CsMn3O6 (Cm) by r²SCAN+U -> density ρ 4.17 g/cm^3
rocksalt magnesium oxide, biaxially strained by -1% in the (111) plane by GGA-PBEsol -> atomic volume 9.2 Å3/atom; vs measured: unstrained MgO (Fm-3m): volume 9.31 Å³/atom (296 K, diffraction)
anatase TiO2 (I41/amd) by GGA-PBE -> atomic volume 11.7 Å3/atom; vs measured: volume 11.36 Å³/atom (diffraction)
In5AlN6 (P3m1), neutral indium vacancy (site 1 of 5), 36-atom supercell, elemental reference states by GGA-PBE -> energy of formation 5.93 eV